Computed values

magnesium indium telluride (MgIn2Te4) [I-42m, no. 121] by r2SCAN+rVV10 => exfoliation energy 15.1 meV/Å²
Lu2Pt [Pnma] by r2SCAN meta-GGA => share of sunlight that a flat surface absorbs 48 %, plasmonic quality −ε1/ε2 at 633 nm 0.00, reflectance at 633 nm 49 %, transmittance of daylight through a film 10 nm thick 28 %
Cu2MgO4 [P2/m, no. 10] by r2SCAN meta-GGA => density 5.12 g/cm³, energy above competing phases 113 meV/atom, cohesive energy 4.16 eV/atom, states at Fermi level 0.30 per eV per atom
antifluorite sodium monosulfide by r2SCAN meta-GGA => energy of formation -1.3 eV per atom [experimental value: formation enthalpy = -365 kJ/mol (298 K, thermochemical tables)]
RbAu3 [P-62m] by r2SCAN, for the best-conducting or the mean polarisation => energy of the lowest plasmon for the best-conducting or the mean polarisation 4.83 eV
Ca4Pt3 [P4/mmm, no. 123] by DFT (PBEsol) => density 7.60 g/cm³, states at Fermi level 0.35 per eV per atom
Cs2WSe4 [Fd-3m, no. 227] by r2SCAN meta-GGA => density 1.67 g/cm³, energy above competing phases 140 meV/atom, cohesive energy 3.70 eV/atom
NbMoO2F4 [I4/m, no. 87] by r2SCAN+U => density 3.92 g/cm³, energy above competing phases 108 meV/atom
AlB2-type yttrium diboride [P6/mmm, no. 191], (10-10) in-plane biaxial strain of +0.75% by r2SCAN meta-GGA (remark: without LO-TO splitting) => top optical phonon 613 cm⁻¹
Mg2CdPb [Pmm2] by TPSS => theoretical band gap 0.0 eV
LuPdCd [P-62m], wavelength: 633, thickness: 10 by PBE, for the best-conducting or the mean polarisation => energy of the lowest plasmon for the best-conducting or the mean polarisation 11.19 eV
SrCaSi [F-43m, no. 216] by HSE06 hybrid DFT => theoretical least direct gap 0.90 eV
Cd2SSe [P-6m2] by r2SCAN meta-GGA => volume 22 Å³ per atom
Hf3Cu3Sn3Sb [R3c, no. 161] by r2SCAN meta-GGA => shear modulus 62 GPa, Young's modulus 159 GPa
LuBiO4 [P2/c, no. 13] by DFT (PBE) => density 9.46 g/cm³, energy above competing phases 19 meV/atom, cohesive energy 5.15 eV/atom
Ti7N8 [Cmmm, no. 65] by r2SCAN meta-GGA => volume 10 Å³ per atom